DFT results

In5P3Te3 (Pmm2) by r²SCAN, harmonic, at constant volume => CV(298 K) from r2SCAN harmonic phonons 257 J/(mol K)
La2CoHfO6 (P21/c) by r²SCAN+U => constant-volume heat capacity at 50 K 40 J/(mol K), constant-volume heat capacity at 100 K 99 J/(mol K), constant-volume heat capacity at 200 K 173 J/(mol K), constant-volume heat capacity at 298 K 206 J/(mol K), constant-volume heat capacity at 600 K 237 J/(mol K), constant-volume heat capacity at 1000 K 245 J/(mol K)
La3BiO3 (C2/m) by DFT (r2SCAN) => phonon contribution to the entropy (T = 50 K) 31.5 J/(mol K), phonon contribution to the entropy (T = 100 K) 85.4 J/(mol K), phonon contribution to the entropy (T = 200 K) 170.8 J/(mol K), phonon contribution to the entropy (T = 298 K) 231.0 J/(mol K), phonon contribution to the entropy (T = 600 K) 346.5 J/(mol K), phonon contribution to the entropy (T = 1000 K) 434.7 J/(mol K)
BaAu11Si (C2/m) by DFT (r2SCAN) => energy above the convex hull 45 meV per atom, cohesive energy (E_coh) 3.62 eV atom⁻¹, density of states at the Fermi energy 0.25 per eV per atom, Sommerfeld constant without mass enhancement 7.7 mJ/(mol K²), calculated density 15.27 g cm⁻³, ΔEf with SOC -0.208 eV atom⁻¹
Ta2NbW2Al4 (C2/m) by PBEsol+DMFT => γel 9.189 mJ/(mol K²)
FeIr2Co (Pmmn), -1% equibiaxial strain in (001) by PBEsol+DMFT => γel 30.432 mJ/(mol K²)
Ni7Ir3 (C2/m) by r²SCAN, quasi-harmonic to first order, at constant pressure, with the electrons' part, if any => Cp(300 K) from r2SCAN 246 J/(mol K)
Sc2PtZn (P4/mmm) by DFT (r2SCAN) => energy above the convex hull 0.0 meV per atom, cohesive energy (E_coh) 4.69 eV atom⁻¹, density of states at the Fermi energy 0.59 per eV per atom, Sommerfeld constant without mass enhancement 5.52 mJ/(mol K²), calculated density 8.13 g cm⁻³, ΔEf with SOC -0.883 eV atom⁻¹
Mg2RhZn3 (R-3m) by DFT (r2SCAN) => energy above the convex hull 0.0 meV per atom, cohesive energy (E_coh) 2.61 eV atom⁻¹, density of states at the Fermi energy 0.38 per eV per atom, Sommerfeld constant without mass enhancement 5.40 mJ/(mol K²), calculated density 6.15 g cm⁻³
pilsenite (Bi4Te3) (R-3m) by r²SCAN+rVV10 => phonon contribution to the entropy (T = 50 K) 84.0 J/(mol K), phonon contribution to the entropy (T = 100 K) 179.9 J/(mol K), phonon contribution to the entropy (T = 200 K) 293.3 J/(mol K), phonon contribution to the entropy (T = 298 K) 361.2 J/(mol K), phonon contribution to the entropy (T = 600 K) 482.3 J/(mol K), phonon contribution to the entropy (T = 1000 K) 571.2 J/(mol K); vs expt.: standard entropy = 385.2 J/(mol K) (powder, 298 K, EMF of concentration cells)
CuIn2 (Fddd) by DFT (r2SCAN) => energy above the convex hull 62 meV per atom, cohesive energy (E_coh) 2.91 eV atom⁻¹, density of states at the Fermi energy 0.32 per eV per atom, Sommerfeld constant without mass enhancement 2.25 mJ/(mol K²), calculated density 8.23 g cm⁻³
ScIn7 (Fm-3m) by DFT (r2SCAN) => cohesive energy (E_coh) 2.75 eV atom⁻¹, density of states at the Fermi energy 0.47 per eV per atom, Sommerfeld constant without mass enhancement 8.88 mJ/(mol K²), calculated density 7.15 g cm⁻³
Mg2NiIr3Sn4 (P-4m2) by DFT (r2SCAN) => energy above the convex hull 240 meV per atom, cohesive energy (E_coh) 4.36 eV atom⁻¹, density of states at the Fermi energy 0.40 per eV per atom, Sommerfeld constant without mass enhancement 9.5 mJ/(mol K²), calculated density 9.67 g cm⁻³, ΔEf with SOC -0.100 eV atom⁻¹
R-Nb2O5 by DFT (r2SCAN) => phonon contribution to the entropy (T = 100 K) 30.1 J/(mol K), phonon contribution to the entropy (T = 200 K) 84.7 J/(mol K), phonon contribution to the entropy (T = 298 K) 132.3 J/(mol K), phonon contribution to the entropy (T = 600 K) 235.2 J/(mol K), phonon contribution to the entropy (T = 1000 K) 319.2 J/(mol K); vs expt.: Nb2O5 (monoclinic): standard entropy = 137 J/(mol K) (298 K)
Cr2NiRu (I4/mmm) by DFT (r2SCAN) => energy above the convex hull 83 meV per atom, cohesive energy (E_coh) 4.40 eV atom⁻¹, density of states at the Fermi energy 1.05 per eV per atom, Sommerfeld constant without mass enhancement 9.88 mJ/(mol K²), calculated density 8.79 g cm⁻³
Ta2Zr2Ru (I4/mmm), in the Ta2Nb2Ru lattice by PBEsol+DMFT => γel 11.400 mJ/(mol K²)